Calculated properties

Calculations on AgTeTl (space group P-6m2) with MACE-MPA-0 (machine-learned potential) yield an energy of formation of -0.2 eV per atom. Experimentally, AgTeTl (Pnma) has a formation enthalpy of -62.8 kJ/mol (298 K, EMF).
Calculations on P2Se (space group P21/m) with r2SCAN+rVV10 yield a bulk over shear modulus of 1.14, a longitudinal sound speed of 4.35 km/s, a transverse sound speed of 2.77 km/s, a mean sound speed of 3.04 km/s, a Debye temperature of 327 K and a minimum lattice thermal conductivity of 0.72 W/(m K).
Calculations on Li2MgMn3O8 (space group P4332) with r2SCAN+U yield a quadrupole coupling size (Mg) of 5.85 MHz, a highest NQR line (Mg) of 1.75 MHz, a field gradient Vzz (Mn) of -1.50 ×10²¹ V/m², a field gradient's asymmetry (Mn) of 0.80, a quadrupole coupling size (Mn) of 12.0 MHz and a highest NQR line (Mn) of 3.27 MHz.
With r2SCAN+rVV10 with HSE06 band edges, we obtain for the point defect Va_Be in BeTe4Zn3 (space group P-43m) (remark: further charges may be stable) a unpaired electrons (charge -1) of 1 and a unpaired electrons (charge -2) of 0.00.